DFT results

Within r2SCAN meta-GGA, Zr9S2 in I41/amd is found to have a volume of 21 Å³/atom. Experimentally, it has a volume of 20.77 Å³/atom (diffraction).
Sc3Rh2Cu in #123 was studied in r2SCAN meta-GGA, where its reflectance (450 nm) equals 31 %, its reflectance (550 nm) equals 43 %, its reflectance (633 nm) equals 56 % and its reflectance (650 nm) equals 58 %.
BaZn2Ni in #160 was studied in PET-OMat-S (machine-learned potential), where its elastic constant C44 equals 7.69 GPa and its Poisson's ratio (Hill average) equals 0.333.
CoNiPdPt in #119 was studied in r2SCAN + SOC, where its orbital moments (spins along c, Co) equals 0.079 μB and its orbital moments (spins along a, Co) equals 0.076 μB.
ZrNiP in #187 was studied in r2SCAN meta-GGA, where its elastic constant (C11) equals 359 GPa, its elastic constant (C12) equals 153 GPa, its elastic constant (C13) equals 107 GPa, its elastic constant (C33) equals 248 GPa and its elastic constant (C44) equals 108 GPa.
HfZrZn6 in #187 was studied in r2SCAN meta-GGA, where its formation energy equals -0.3 eV/atom.
ZnGaAsS in #160 was studied in HSE06 hybrid DFT, where its calculated band gap equals 1.9 eV.
CaTiN2 in #33 was studied in r2SCAN meta-GGA, where its electrons per atom (filled shells, Ti 3d) equals 2.3, its band centre from the valence band top (filled shells, Ti 3d) equals -2.26 eV, its electrons per atom (filled shells, N 2p) equals 4.4 and its band centre from the valence band top (filled shells, N 2p) equals -1.85 eV.
Zr4Rh3Cu in #47 was studied in r2SCAN meta-GGA, where its volume equals 18 Å³/atom.
Within r2SCAN meta-GGA, AgInTe2O8 in C2/m (-1.5% biaxial strain in the (001) plane) is found to have a calculated band gap of 0.4 eV.
amorphous (La2O3)0.667(ZrO2)0.217(HfO2)0.117 was studied in r2SCAN+rVV10 (remark: a learned potential made the glass), where its Cahill-Pohl minimum thermal conductivity at 300 K equals 0.73 W/(m K), its Cahill-Pohl minimum thermal conductivity at high temperature equals 0.79 W/(m K), its longitudinal speed of sound equals 4.53 km/s and its transverse speed of sound equals 2.26 km/s.
rhenium trichloride (ReCl3) in #166 was studied in PBE0 (remark: it relaxed far from the starting structure), where its calculated least direct gap equals 2.57 eV.
Within r2SCAN meta-GGA, ScZrFe4 in F-43m is found to have a formation energy of -0.2 eV/atom.
CuMgVO4 in #63 was studied in r2SCAN meta-GGA, where its shear modulus equals 53.8 GPa, its Young's modulus equals 142 GPa, its Poisson ratio equals 0.32, its density equals 4.39 g/cm³, its hydrostatic bulk modulus equals 130 GPa and its universal anisotropy index equals 0.25.
Within MACE-MPA-0 (machine-learned potential), β-NiMn ((001) in-plane biaxial strain of +0.5%) is found to have an energy relative to the unstrained cell of 0.264 meV/atom and a mean in-plane stress, positive in tension of 0.685 GPa.
CuCrO3 in #2 was studied in r2SCAN+U, where its energy above hull equals 85 meV/atom and its density equals 5.39 g/cm³.
A Si self-interstitial (Si_i) in K3ErSi3O8(OH)2 in #62 was studied in r2SCAN with HSE06 band edges (remark: further charges may be stable), where its emission width at 300 K (hole capture at charge +1) equals 0.77 eV.
Within HSE06+D3, Rb5Li6B11O22 in #5 is found to have a calculated least direct gap of 6.38 eV.
Mg2RuGe in #194 was studied in r2SCAN+rVV10, where its bulk modulus equals 100 GPa.
BaSrCu3CmO7 in #25 was studied in r2SCAN meta-GGA, where its net moment equals 0.00 μB per formula unit.
Within r2SCAN+U, Mo3(PO4)4 in #14 is found to have a magnetisation of 0.23 T.
SrMgP3O2N5 in #14 (absolute temperature 300 K) was studied in r2SCAN meta-GGA, where its lattice thermal conductivity within one 100 nm grain (a) equals 2.9 W/(m K), its lattice thermal conductivity within one 100 nm grain (b) equals 2.7 W/(m K) and its lattice thermal conductivity within one 100 nm grain (c) equals 2.3 W/(m K).
A randomly mixed alloy of Mo0.75Ir0.25O2 in #136 was studied in r2SCAN+U, where its volume equals 11 Å³/atom.
Within r2SCAN+U, Li6Mn5SbO12 in #5 is found to have an energy above hull of 57 meV/atom, a density of 4.18 g/cm³ and a formation energy with spin-orbit coupling of -2.060 eV/atom.